First-principles data

As measured, KLaO2 (R-3m) has a volume of 18.49 Å³/atom (diffraction). We ran DFT-PBEsol on KLaO₂ in No. 166 and found that its average volume per atom is 18.2 Å³/atom.
When PdSiGe in No. 119 is calculated with rVV10, the average volume per atom is 18.4 Å³/atom.
When BaZn2Al2 in I4/mmm is calculated with DFT-r2SCAN, the average volume per atom is 22.2 Å³/atom.
Experiment gives Ca2SiO4 (P21/c) a volume of 12.24 Å³/atom (diffraction). When Ca₂SiO₄ in No. 33 is calculated with DFT-r2SCAN, the average volume per atom is 12.9 Å³/atom.
When GeAs₂Te₄ in No. 166 is calculated with r²SCAN+rVV10, the average volume per atom is 27.5 Å³/atom.
We ran DFT-HSE06 on BeP₂ in No. 141 and found that its average volume per atom is 15.5 Å³/atom.
As measured, BaHfSi3O9 (P-6c2) has a volume of 14.20 Å³/atom (diffraction). We ran DFT-r2SCAN on BaHfSi₃O₉ in No. 188 and found that its average volume per atom is 14.2 Å³/atom.
We ran r²SCAN+rVV10 on Tl₂SnTe₅ in No. 140 and found that its average volume per atom is 33.4 Å³/atom.
When LiAuF₆ in No. 148 is calculated with r²SCAN+rVV10, the average volume per atom is 11.6 Å³/atom.
We ran rev-vdW-DF2 on NbRe₂ in No. 139 and found that its average volume per atom is 15.8 Å³/atom.
We ran DFT-r2SCAN on NaTiO(AsO₄) in No. 9 and found that its average volume per atom is 12.1 Å³/atom.
In experiments on SnSe2 (P-3m1), the volume is 25.73 Å³/atom (diffraction). We ran DFT (LDA) on 1T-SnSe₂ in No. 164 and found that its average volume per atom is 25.0 Å³/atom.
When Cs₂RbCoF₆ in No. 225 is calculated with r²SCAN+U, the average volume per atom is 19.0 Å³/atom.
As measured, MgO (Fm-3m) at ambient pressure has a volume of 9.28 Å³/atom (77 K, diffraction). We ran PW91 on MgO in No. 225 (pressurized to 3 GPa) and found that its average volume per atom is 9.6 Å³/atom.
Measurements on K3IO (Pm-3m) find a volume of 29.49 Å³/atom (diffraction). We ran DFT-PBEsol on K₃IO in No. 221 and found that its average volume per atom is 29.2 Å³/atom.
When unstrained GaN (P63mc) is measured, the volume is 11.52 Å³/atom (diffraction). We ran Stillinger-Weber (force field) on wurtzite GaN (-1% uniaxial deformation along [0001]) and found that its average volume per atom is 11.4 Å³/atom.
We ran DFT-PBEsol on Cd₃S₂Se in No. 119 and found that its average volume per atom is 25.9 Å³/atom.
As measured, TiPt3 (Pm-3m) has a volume of 14.80 Å³/atom (diffraction). We ran DFT-r2SCAN on L12 TiPt₃ and found that its average volume per atom is 15.2 Å³/atom.
When LaRu₃SiB in No. 187 is calculated with DFT-r2SCAN, the average volume per atom is 15.1 Å³/atom.
When ordered Ge₀.₂₅Si₀.₇₅ in No. 156 (-2% equibiaxial strain in (0001)) is calculated with DFT-PBEsol, the average volume per atom is 19.9 Å³/atom.
We ran DFT-r2SCAN on K₂Ba₂TeS₄ in No. 12 and found that its average volume per atom is 31.8 Å³/atom.
We ran DFT-PBE on MnGe2 in I4/mcm and found that its average volume per atom is 14.8 Å³/atom.
Experiment gives LaB6 (Pm-3m) a volume of 10.26 Å³/atom (diffraction). When LaB₆ in No. 221 is calculated with DFT (LDA), the average volume per atom is 9.9 Å³/atom.
We ran PET-OMat-S (machine-learned potential) on In3Ga3Al2Sb8 in P3m1 and found that its average volume per atom is 32.5 Å³/atom.